Simulation summary

r²SCAN+U predicts that AgB<sub>2</sub>Fe<sub>2</sub>Ni<sub>3</sub>O<sub>10</sub> [P2<sub>1</sub>/c] has a computed bandgap energy of 0.55 eV.
DFT-HSE06 predicts that CaNiS<sub>3</sub>Y [Cmcm] has a computed bandgap energy of 1.36 eV.
DFT-r2SCAN gives Sr2PtCu3Sn4 [P-4m2] a Re ε<sub>r</sub> at 633 nm wavelength of -8.5 and an imaginary part of the dielectric constant at a wavelength of 633 nm of 10.
DFT-r2SCAN predicts that Al<sub>3</sub>Hf<sub>2</sub>NiPt<sub>2</sub>Zr [Amm2] has a Hf 5d PDOS at E<sub>F</sub> (states/eV/Hf atom) of 0.27, a Zr 4d PDOS at E<sub>F</sub> (states/eV/Zr atom) of 0.35, a Ni 3d PDOS at E<sub>F</sub> (states/eV/Ni atom) of 0.15, a Pt 5d PDOS at E<sub>F</sub> (states/eV/Pt atom) of 0.12 and an Al 3p PDOS at E<sub>F</sub> (states/eV/Al atom) of 0.11.
DFT-r2SCAN predicts that N<sub>3</sub>SnSr<sub>2</sub>Y [Pnma] has a ρ of 5.34 g/cm3 and an atomization energy per atom of 4.62 eV atom⁻¹.
DFT-HSE06 gives ClRhTe [C2/m] a computed min. direct gap of 1.736 eV. When it is measured, the band gap is 0.7 eV (295 K, transmission EELS excitation onset).
r²SCAN+U gives K5Np3O12 [P-62m] an O 2p orbital occupancy per atom of 4.6 and a mean energy of the filled oxygen 2p states measured from the Fermi level of -2.49 eV.
DFT-r2SCAN gives Al<sub>3</sub>Pt<sub>4</sub>Zr [R-3m] a Fermi-level DOS including spin-orbit effects of 0.28 per eV per atom and a cohesive energy with SOC of 5.68 eV atom⁻¹.
PET-OMAD-S (machine-learned potential) gives Mo substituting for Pt in Ti3Pt [Pm-3n] (1 in 8) a substitution energy E<sub>sub</sub> of 2.66 eV.
HSE06 + SOC predicts that p-type conduction in plumboselite (O<sub>5</sub>Pb<sub>3</sub>Se) has a (S²σ/τ)_max at room temperature of 8.6 ×10¹⁰ W/(m K² s), a (S²σ/τ)_max at T = 600 K of 19 ×10¹⁰ W/(m K² s) and a (S²σ/τ)_max at T = 900 K of 25 ×10¹⁰ W/(m K² s).
PBEsol+D3 gives Al<sub>6</sub>SSe<sub>3</sub>Te<sub>2</sub> [P3m1] a computed min. direct gap of 1.368 eV.
r²SCAN+U gives chromium dioxide [Pnma] an imaginary dielectric function ε<sub>2</sub> (interband only) at 0.5 eV of 21, an imaginary dielectric function ε<sub>2</sub> (interband only) at 0.75 eV of 20, an imaginary dielectric function ε<sub>2</sub> (interband only) at 1 eV of 15, an imaginary dielectric function ε<sub>2</sub> (interband only) at 1.25 eV of 10, an imaginary dielectric function ε<sub>2</sub> (interband only) at 1.5 eV of 6.6 and an imaginary dielectric function ε<sub>2</sub> (interband only) at 2 eV of 2.8.
DFT-r2SCAN predicts that Ru<sub>4</sub>Sc<sub>3</sub>V [P4/mmm] has a reflectance at 450 nm of 52 %, a reflectance at 550 nm of 56 %, a reflectance at 633 nm of 56 % and a reflectance at 650 nm of 56 %.
DFT-r2SCAN gives O<sub>8</sub>RbTeV<sub>2</sub> [P-3] a computed bandgap energy of 0.00 eV.
r²SCAN+rVV10 with HSE06 band edges predicts that substitutional chlorine on the oxygen site in C<sub>16</sub>H<sub>17</sub>N<sub>3</sub>O<sub>4</sub> [P-1] (2i site at (0.47, 0.39, 0.68), in equilibrium with the host's decomposition products) (remark: further charges may be stable) has a formation energy ΔE<sub>f</sub> with the Fermi level at the center of the bandgap of 1.51 eV.
HSE06 + SOC predicts that electrons in CdSiAsP [Cc] has a (S²σ/τ)_max at room temperature of 12 ×10¹⁰ W/(m K² s), a (S²σ/τ)_max at T = 600 K of 42 ×10¹⁰ W/(m K² s) and a (S²σ/τ)_max at T = 900 K of 76 ×10¹⁰ W/(m K² s).
HSE06 + SOC gives free carriers (electrons) in N<sub>3</sub>PZr [C2/c] a 300 K Seebeck coefficient when doped to 1e+18 carriers per cubic centimeter of -581 μV K⁻¹, a 300 K Seebeck coefficient when doped to 1e+19 carriers per cubic centimeter of -385 μV K⁻¹, a 300 K Seebeck coefficient when doped to 1e+20 carriers per cubic centimeter of -202 μV K⁻¹ and a 300 K Seebeck coefficient when doped to 1e+21 carriers per cubic centimeter of -49 μV K⁻¹.
DFT-HSE06 gives AsBiSb<sub>2</sub>Y<sub>4</sub> [P2/m] a computed bandgap energy of 0.00 eV.
strained cells' levels (r²SCAN, without spin-orbit coupling) predicts that HgCd2Se3 [Cc] has a hole deformation potential of 2.3 eV.
DFT-r2SCAN predicts that a Ti electrode on a-HfO<sub>2</sub> (remark: a learned potential made the glass) has a metal work function after separation from the dielectric of 3.600 eV and an unrelaxed work of separation of 4.188 J m-2.
DFT-r2SCAN gives Ag<sub>2</sub>Ca<sub>5</sub>Sn<sub>5</sub> [C2/m] a Re ε<sub>r</sub> at 633 nm wavelength of 7.7 and an imaginary part of the dielectric constant at a wavelength of 633 nm of 15.
v2-sregTM gives I<sub>6</sub>TiV [P-31m] (remark: not the ground state) a magnetic moment per atom of 0.37 Bohr magnetons per atom.
r²SCAN+rVV10 gives C<sub>15</sub>H<sub>12</sub>N<sub>10</sub>O<sub>2</sub> [P-1] a mean C Bader volume of 8.8 Å³, a mean H Bader volume of 5.1 Å³, a mean O Bader volume of 17.6 Å³ and a mean N Bader volume of 14.5 Å³.
PBEsol+DMFT at 600 K, paramagnetic predicts that grattarolaite (Fe<sub>3</sub>O<sub>7</sub>P) has a largest instantaneous local magnetic moment along one axis from DMFT of 4.74 μB, a largest dynamically screened local magnetic moment along a single axis in the paramagnetic phase (DMFT) of 4.71 μB and a paramagnetic bandgap E<sub>g</sub> calculated with DMFT of 4.6 eV.